## Sm2Tl (P63/mmc, 6 atoms per cell, diffraction)
Measured results
cell volume V: 174.7 Å³

## VCu2HO5 (P212121, Z = 8, 293 K, diffraction)
Measured results
cell volume V: 775.3 Å³

## KAuTe (InNi2 (filled NiAs) type, P63/mmc, Z = 2)
Measured results
cell volume V: 182.1 Å³

## AgZn (CsCl type (B2), Pm-3m, Z = 1)
Measured results
cell volume V: 31.61 Å³

## NiH14C6N8O2 (P21/c, Z = 2, 100 K, diffraction)
Measured results
cell volume V: 556.4 Å³

## Eu2Rh5B4 (Fmmm, 44 atoms per cell)
Measured results
cell volume V: 611.8 Å³

## Fe23Lu6 (Th6Mn23 type, Fm-3m, Z = 4)
Measured results
cell volume V: 1728 Å³

## CsCaCl3 (cubic perovskite, Pm-3m, Z = 1, 260 K, neutron powder diffraction)
Measured results
cell volume V: 157.4 Å³

## NaNO3 (calcite type, R-3c, hexagonal axes, Z = 6, single crystal, Laue X-ray diffraction)
Measured results
cell volume V: 374.2 Å³

## Si3N4 (α, P31c, Z = 4, 298 K)
Measured results
cell volume V: 292.1 Å³

## Te4O9 (R-3, hexagonal axes, Z = 6, single crystal, X-ray diffraction)
Measured results
cell volume V: 1090 Å³

## C3H7O2N (Pna21, 52 atoms per cell, 293 K, diffraction)
Measured results
cell volume V: 422.2 Å³

## BAs (zinc blende, F-43m, 8 atoms per cell, single crystal, 300 K, single-crystal XRD)
Measured results
cell volume V: 109 Å³

## WC (hexagonal, P-6m2, Z = 1)
Measured results
cell volume V: 20.53 Å³

## Cs2P2H2O7 (C2/c, 52 atoms per cell, diffraction)
Measured results
cell volume V: 824.7 Å³

## SmMnSi2 (Cmcm, Z = 4, powder X-ray diffraction)
Measured results
cell volume V: 280.9 Å³

## Zr2Al (hexagonal, P63/mmc, 6 atoms per cell)
Measured results
cell volume V: 123 Å³

## SrCl2 (Fm-3m, 12 atoms per cell, 295 K)
Measured results
cell volume V: 339.3 Å³

## ScRe2 (MgZn2 type (C14), P63/mmc, 12 atoms per cell)
Measured results
cell volume V: 206 Å³

## RbCa2Ta3O10 (Dion-Jacobson, P4/mmm, 16 atoms per cell)
Measured results
cell volume V: 223.8 Å³

## KAgCO3 (Ibca, Z = 8, 293 K, diffraction)
Measured results
cell volume V: 699.9 Å³

## Y3Os4Ge13 (Pr3Rh4Sn13 type, Pm-3n, 40 atoms per cell)
Measured results
cell volume V: 725.4 Å³

## InMnO3 (hexagonal manganite, P63cm, Z = 6, 300 K, neutron powder diffraction)
Measured results
cell volume V: 344.3 Å³

## GdPbAu (F-43m, 12 atoms per cell)
Measured results
cell volume V: 310.8 Å³

## FeSn2 (I4/mcm, Z = 4, 295 K, diffraction)
Measured results
cell volume V: 227.1 Å³

## MgBr2 (P-3m1, Z = 1, powder X-ray diffraction)
Measured results
cell volume V: 78.7 Å³

## Mg2B2O5 (P-1, 18 atoms per cell, 296 K, diffraction)
Measured results
cell volume V: 171.3 Å³

## Gd2Se2O (Pnma, 20 atoms per cell, 153 K, diffraction)
Measured results
cell volume V: 444.3 Å³

## TlCrSe2 (R3m, hexagonal axes, Z = 3)
Measured results
cell volume V: 268.9 Å³

## Fe2W (C41, P63/mmc, Z = 4)
Measured results
cell volume V: 149.8 Å³

## Na3SbS4 (cubic, I-43m, 16 atoms per cell)
Measured results
cell volume V: 371.9 Å³

## Cr (α (bcc), Im-3m, 2 atoms per cell)
Measured results
cell volume V: 23.91 Å³